PET-OMAD-S (machine-learned potential) gives rock-salt YN in #225 a bulk modulus of 157 GPa.
r2SCAN predicts that Sn3RhCo2 in #65 has a bulk modulus of 145 GPa.
r²SCAN+rVV10 predicts that MgCa2S3 in #164 has a bulk modulus of 68 GPa.
PBEsol predicts that elpasolite YNaCs2F6 has a bulk modulus of 37 GPa.
PBEsol gives Ti2ZrNbN4 in #123 a bulk modulus of 292 GPa.
PBEsol gives Pb2SnS2Se in #139 a bulk modulus of 58 GPa.
PET-OMAD-S (machine-learned potential) gives Sc2InN3 in #156 a bulk modulus of 139 GPa.
CHGNet 0.3.0 (machine-learned potential) predicts that ZnPr2O4 in #139 has a bulk modulus of 121 GPa.
r²SCAN+rVV10 gives IrRhBa2N2 in #139 a bulk modulus of 94 GPa.
r2SCAN gives Ir3Ga2Sn2 in I4/mmm a bulk modulus of 112 GPa.
PBEsol gives TaW2MoC4 in Pmm2 a bulk modulus of 372 GPa.
r²SCAN+rVV10 gives KNa(NO3)2 in R-3 a bulk modulus of 28 GPa.
r2SCAN gives NiLiN in #187 a bulk modulus of 77 GPa.
r2SCAN gives YbMgPb in Pnma a bulk modulus of 44 GPa.
Measurements on CdSe (P63mc) find a bulk modulus of 53 GPa. PBE+D3(BJ) predicts that CdSe in #129 has a bulk modulus of 33 GPa.
MACE-MPA-0 (machine-learned potential) gives TaSiC2 in #186 a bulk modulus of 163 GPa.
PBEsol predicts that NiAsSe in P213 has a bulk modulus of 121 GPa.
In the lab, Y (P63/mmc) shows a bulk modulus of 41 GPa (293 K, adiabatic). r2SCAN gives hcp Y in P63/mmc a bulk modulus of 41 GPa.
In the lab, HgS (P3221) shows a bulk modulus of 19.4 GPa (powder, high-pressure X-ray diffraction to 20 GPa). LDA gives wurtzite HgS in P63mc a bulk modulus of 67 GPa.
In experiments on PbSe (Fm-3m), the bulk modulus is 54 GPa (cubic, from single-crystal elastic constants). PET-OMAD-S (machine-learned potential) predicts that rock-salt PbSe in Fm-3m has a bulk modulus of 48 GPa.
PET-OMAD-S (machine-learned potential) predicts that BPS4 in #82 has a bulk modulus of 43 GPa.
Experimentally, NaBr (Fm-3m) at ambient pressure has a bulk modulus of 19.6 GPa (adiabatic). PET-OMAD-S (machine-learned potential) gives rock-salt NaBr (at a pressure of 2 GPa) a bulk modulus of 31 GPa.
r²SCAN+rVV10 predicts that TlHg2Br5 in P21/m has a bulk modulus of 16 GPa.
r²SCAN+rVV10 gives Zn2NH2F3 in #5 a bulk modulus of 53 GPa.
r2SCAN gives InZn2Ir2 in #139 a bulk modulus of 188 GPa.
r2SCAN gives RhMnSi in #62 a bulk modulus of 156 GPa.
PBEsol predicts that ordered In0.2Ga0.4Al0.4As in #119 has a bulk modulus of 67 GPa.
r²SCAN+rVV10 predicts that SiF in P-3m1 has a bulk modulus of 27 GPa.
r²SCAN+rVV10 gives CsNO2 in #63 a bulk modulus of 22 GPa.
Measurements on FeAsS (P21/c) find a bulk modulus of 123 GPa (powder, synchrotron X-ray diffraction in a diamond anvil cell to 28.2 GPa). PET-OMAD-S (machine-learned potential) gives FeAsS in P21/c a bulk modulus of 149 GPa.
r2SCAN predicts that InTaFe2 in #225 (non-spin-polarized) has a bulk modulus of 219 GPa.
In the lab, Al (Fm-3m) shows a bulk modulus of 75 GPa (adiabatic). LDA gives face-centered cubic Al a bulk modulus of 85 GPa.